Computed values

With r²SCAN+rVV10, we obtain for In2MoO6 (10-10) (P321, no. 150) a surface energy σ of 1.34 J/m².
With r²SCAN, we obtain for Eu5Sn3S12 (Pmc21) a DOS(EF) of 1.05 per eV per atom.
With HSE06+D3, we obtain for MgGe(OH)6 (R-3, no. 148) a computed minimum direct energy gap of 6.99 eV, a ρ of 3.23 g cm⁻³ and a decomposition energy (negative if stable) of -4 meV per atom.
Calculations on Cu2SiS3 (Cmc2_1, no. 36) with r²SCAN yield an a-axis length of 10.91 angstrom, a b of 6.353 angstrom and a c lattice constant of 6.042 angstrom. As measured, it has a = 3.684, c = 6.004 Å (high-temperature form, 298 K, on the paper's own axes).
Calculations on CsRbMgSe2 (I-4m2, no. 119) with HSE06+BSE yield a median energy of optical transitions of 4.426 eV.
Calculations on the (12-1) surface of Ca2LaYGa2O8 (P21/m) with r²SCAN (remark: may be polar) yield a surface energy σ of 1.39 J/m².
With r²SCAN+rVV10 with dielectric-dependent hybrid r²SCAN band edges, we obtain for CuAlSe2(101) [I-42d]/AgGaS2(101) [I-42d] (remark: not checked against measurements) a valence-band offset (CuAlSe2 minus AgGaS2) of 0.73 eV and a conduction-band offset (CuAlSe2 minus AgGaS2) of 0.64 eV.
With r²SCAN+DMFT at 600 K with a fixed double counting, paramagnetic, we obtain for MnPd4H (Cmmm, no. 65) (double counting: fixed, bands: r2scan, kelvin: 600) a DMFT spectral gap in the paramagnetic state of 0.0 eV, a largest long-lived local moment along one axis in paramagnetic DMFT of 4.22 μB and a largest DMFT instantaneous on-site magnetic moment (z component) of 4.29 μB.
With r²SCAN, we obtain for LiAg(NO3)2 (C2/c, no. 15) a nitrogen electric field gradient (Vzz) of -0.93 ×10²¹ V/m², a η of the EFG at N of 0.16, a modulus of the nitrogen nuclear quadrupole coupling e²Qq/h of 0.462 MHz and a highest N NQR frequency of 0.365 MHz.
With BEEF-vdW, we obtain for WV2S4Se2 (P3m1, no. 156) a formation energy per atom of -0.76 eV per atom.
Calculations on BiInO3 (C2/c, no. 15) with r²SCAN yield a convex hull distance ΔE_hull of 30 meV per atom, a crystal binding energy relative to isolated atoms of 4.18 eV per atom, a ρ of 8.43 g cm⁻³ and a formation energy per atom including spin-orbit coupling of -1.453 eV per atom.
Calculations on Zr10GeBi6 (P-31m, no. 162) with r²SCAN yield a spectral reflectance R(λ) at 450 nm of 45 %, a spectral reflectance R(λ) at 550 nm of 48 %, a spectral reflectance R(λ) at 633 nm of 51 % and a spectral reflectance R(λ) at 650 nm of 52 %.
Calculations on C32H30CoN2O10 (P-1, no. 2) with r²SCAN+rVV10 yield a nitrogen site moment of 0.03 μB and a cobalt site moment of 2.59 μB.
Calculations on C13H8AgF3N2O3S2 (P-1, no. 2) with r²SCAN+rVV10 yield an average net Bader charge per F atom of -0.68 e.
With r²SCAN+D4, we obtain for ZnCd5Se2Te4 (P3m1, no. 156) a formation energy per atom of -0.59 eV per atom.
With optB86b-vdW, we obtain for MgBe2Se2S (Cc) a V/N of 18.9 Å^3/atom.
With r²SCAN, we obtain for YCuOSe (P4/nmm, no. 129) a 1D RMS atomic displacement (O, 0 K) of 5.3 pm, a 1D RMS atomic displacement (O, 300 K) of 7.9 pm, a 1D RMS atomic displacement (Cu, 0 K) of 5.8 pm, a 1D RMS atomic displacement (Cu, 300 K) of 14.2 pm, a 1D RMS atomic displacement (Se, 0 K) of 4.3 pm and a 1D RMS atomic displacement (Se, 300 K) of 9.6 pm.
With r²SCAN, we obtain for MnPdPtAl (F-43m, no. 216) a number of electrons in occupied 3p states per Al atom of 2.4 and an occupied Al 3p band center relative to the Fermi level of -4.18 eV.
With r²SCAN, we obtain for face-centered cubic Au (+3% uniaxial strain along [001]) a density of states within about 0.2 eV of the Fermi energy of 0.271 states/eV per atom, an average band velocity magnitude at EF of 14.27 10⁵ m/s, an orientationally averaged unscreened plasma frequency of 9.130 eV, an unscreened plasma energy in the basal plane of 9.128 eV, a c-axis unscreened plasma energy of 9.134 eV and a ⟨ρλ⟩ (orientational average) of 8.534 10⁻¹⁶ Ω m². Experiment gives unstrained Au (Fm-3m) a plasma energy of 8.83 eV (optical constants), a plasma energy of 8.45 eV (Drude fit to optical data) and a plasma energy of 8.89 eV (Drude fit to optical data).
Calculations on CrCo14Ni (P4/mmm, no. 123) with r²SCAN yield a DOS(EF) of 0.69 per eV per atom.
Calculations on KNi4(PO4)3 (Pnnm) with r²SCAN+U yield a convex hull distance ΔE_hull of 6 meV per atom and a ρ of 3.91 g cm⁻³.
Calculations on briartite (Cu2FeGeS4) with r²SCAN yield a phonon cutoff frequency of 381 1/cm, a frequency of the uppermost LO branch as q → 0 of 371 1/cm, a ⟨ωph⟩ of 214 1/cm, a Debye temperature from the mean phonon frequency of 411 K, a width of the widest forbidden frequency range between phonon bands of 66 1/cm and a zero-point energy of 39.8 meV per atom.
Calculations on YAg2F6 (C2/m, no. 12) with r²SCAN yield a formation energy per atom of -2.60 eV per atom.
Calculations on C on Sb's site in Ti2Pd2AlSb (I-42d) (in the growth that favours it most) with r²SCAN with HSE06 band edges yield a defect formation energy at mid-gap of 6.33 eV.